Calculated properties

- Ti3NbNi2 (Fmm2): DFT-HSE06 atomic volume 14.7 Å3/atom
- NaBaClF2 (P4mm): DFT-r2SCAN atomic volume 23.0 Å3/atom
- SrMg2S3 (P-3m1): optB88-vdW atomic volume 21.1 Å3/atom
- LaYTl2Te3S (Pm): PET-MAD-S 1.6 (machine-learned potential) atomic volume 35.1 Å3/atom
- TiRhAs (F-43m): MS2 atomic volume 16.7 Å3/atom; vs measured: TiRhAs (Pnma): volume 14.88 Å³/atom (diffraction)
- Ag2In2GaSn3 (C222), +1% (100) biaxial strain: HSEsol (remark: doubtful: it relaxed to a cell whose proportions differ from the given one's by over 8%) atomic volume 22.7 Å3/atom
- K2Na2TiTe4 (C222), +2% (100) biaxial strain: HISS atomic volume 43.5 Å3/atom
- Rb4Hf3Te8 (R-3m): r2SCAN+rVV10 atomic volume 35.0 Å3/atom
- MgPtMoO6 (P312): DFT-r2SCAN atomic volume 11.1 Å3/atom
- AgNCO (Cmcm), +0.8% (010) biaxial strain: HSE06+D3 (remark: doubtful: it relaxed to a cell whose proportions differ from the given one's by over 8%) atomic volume 16.1 Å3/atom
- W3Ga (Pm-3n): DFT-r2SCAN atomic volume 15.4 Å3/atom
- B11 TiAu: DFT-r2SCAN atomic volume 16.8 Å3/atom; vs measured: TiAu (Pm-3m): volume 17.23 Å³/atom (diffraction)
- WPt7 (Fm-3m): MACE-MPA-0 (machine-learned potential) atomic volume 15.7 Å3/atom
- Cs3ReO5 (P212121): r2SCAN0 atomic volume 25.3 Å3/atom
- Li3Pt (Fm-3m): DFT-r2SCAN atomic volume 13.7 Å3/atom
- Ba2BiSb3 (C2/m): DFT-r2SCAN atomic volume 34.1 Å3/atom
- SnSi4Ge2C (Pm): DFT-PBEsol atomic volume 19.3 Å3/atom
- MgS (P42/mnm): DFT-r2SCAN atomic volume 23.6 Å3/atom; vs measured: MgS (Fm-3m): volume 17.61 Å³/atom (diffraction)
- delafossite CuAlO2 (R-3m), +0.8% uniaxial strain along [11-20]: DFT-PBEsol atomic volume 10.0 Å3/atom; vs measured: unstrained CuAlO2 (R-3m): volume 10.04 Å³/atom (diffraction)
- Rh6In2N (Fm-3m): DFT-r2SCAN atomic volume 14.2 Å3/atom
- CsAgBe2Cl6 (C2/c): r2SCAN+rVV10 atomic volume 27.4 Å3/atom
- GaAlSb2 (P-4m2): DFT-r2SCAN atomic volume 29.2 Å3/atom
- CsHgZnF6 (Imma): DFT-r2SCAN atomic volume 17.5 Å3/atom
- Na3HfV2S6 (C2/m): DFT-r2SCAN atomic volume 18.8 Å3/atom
- 27H-SiC (P3m1): DFT-r2SCAN atomic volume 10.3 Å3/atom; vs measured: SiC (R3m): volume 10.33 Å³/atom (diffraction)
- SrPd4B (P6/mmm): DFT-r2SCAN atomic volume 16.6 Å3/atom
- CaLaAuGe (F-43m): DFT-r2SCAN atomic volume 25.4 Å3/atom
- rhombohedral BN: r2SCAN+rVV10 atomic volume 8.7 Å3/atom; vs measured: BN (F-43m): volume 5.91 Å³/atom (diffraction)
- Sc2SbBi (P63/mmc), at a pressure of 1.5 GPa: SevenNet-0 (machine-learned potential) atomic volume 26.0 Å3/atom
- Y3NbO7 (Cmcm), +0.8% (001) biaxial strain: DFT-HSE06 atomic volume 13.1 Å3/atom
- C11H15N3O5 (P-1): r2SCAN+rVV10 atomic volume 8.7 Å3/atom
- Lu8Bi7TeO32 (C2): DFT-HSE06 atomic volume 12.5 Å3/atom